* BiInO₂ (P6₃/mmc): r2SCAN+rVV10 average volume per atom 17 A^3/atom
* hcp indium: r2SCAN average volume per atom 26 A^3/atom; vs expt.: In (I4/mmm): volume = 26.14 Å³/atom (diffraction)
* Nb₃W₆Ta₂Mo (Immm), 4.5 GPa: HISS average volume per atom 16 A^3/atom
* PtNiAl₂ (I-4m2): r2SCAN+rVV10 average volume per atom 13 A^3/atom
* NpMn₂Ge₂ (I4/mmm): r2SCAN (remark: not the ground state; doubtful) average volume per atom 19 A^3/atom
* CV₂ (P-3m1), uniaxial strain ε = -2.4% along [11-20]: LDA average volume per atom 10 A^3/atom; vs expt.: unstrained CV2 (Pbcn): volume = 10.99 Å³/atom (diffraction)
* LaPdP (P-6m2): PET-OMAD-S (machine-learned potential) average volume per atom 20 A^3/atom
* Sr2ScUO6 (P21/c): r2SCAN+U average volume per atom 14 A^3/atom
* Hf3ZrO8 (Amm2), +3% biaxial strain in the (001) plane: PET-MAD-S 1.6 (machine-learned potential) average volume per atom 12 A^3/atom
* MgCd₃O₄ (Pmmm): r2SCAN average volume per atom 12 A^3/atom
* CdSn₂As₂ (R-3m): r2SCAN+rVV10 average volume per atom 24 A^3/atom
* HgZn3SSe3 (Cm), +2.4% biaxial strain in the (001) plane: PET-OMat-S (machine-learned potential) average volume per atom 25 A^3/atom
* La2InSn3Al4 (Amm2): rMS-RPBEl average volume per atom 25 A^3/atom
* Pt2Mo-type VNi₂ (Immm), biaxially strained by +1.2% in the (001) plane: PBEsol average volume per atom 11 A^3/atom; vs expt.: unstrained VNi2 (Immm): volume = 11.57 Å³/atom (diffraction)
* Na13Nb4O17 (P-1): r2SCAN average volume per atom 12 A^3/atom
* La2CuSn3 (Cm): r2SCAN average volume per atom 26 A^3/atom
* HfTiRh (I4mm): r2SCAN average volume per atom 17 A^3/atom
* NiPt₅Al₂ (I4/mmm): HSE06 average volume per atom 14 A^3/atom
* NbMo (Pm-3m): r2SCAN average volume per atom 17 A^3/atom
* Zr₂Rh₄Ir₂B (I4/mmm): r2SCAN average volume per atom 14 A^3/atom
* BaRhSn2 (Cmcm): r2SCAN average volume per atom 27 A^3/atom
* La₃In₂Sn (P-3m1): r2SCAN average volume per atom 31 A^3/atom
* MgCd₃S₄ (P-43m): PBEsol average volume per atom 24 A^3/atom
* Pb5Ge4Si7 (Pm): PET-MAD-S 1.6 (machine-learned potential) average volume per atom 26 A^3/atom
* sodium bromate (NaBrO₃) (P2₁3): B3LYP average volume per atom 16 A^3/atom; vs expt.: volume = 15.09 Å³/atom (diffraction)
* MgZn2S3 (Cmc21): r2SCAN+rVV10 average volume per atom 20 A^3/atom
* CsYHgF₆ (P312), uniaxial strain ε = +2% along [0001]: r2SCAN average volume per atom 23 A^3/atom
* mercury(II) oxide (HgO) (Pm-3n): AM05 average volume per atom 22 A^3/atom; vs expt.: HgO (Imm2): volume = 16.13 Å³/atom (diffraction)
* Rb₄TlBr₅ (I4/m): r2SCAN+rVV10 average volume per atom 39 A^3/atom
* AlHfF₇ (P2₁/c): r2SCAN+rVV10 average volume per atom 11 A^3/atom
* Ni₂AgAl₃ (P3m1): HSE06 average volume per atom 14 A^3/atom
* BaCu2Al5 (Immm): r2SCAN average volume per atom 19 A^3/atom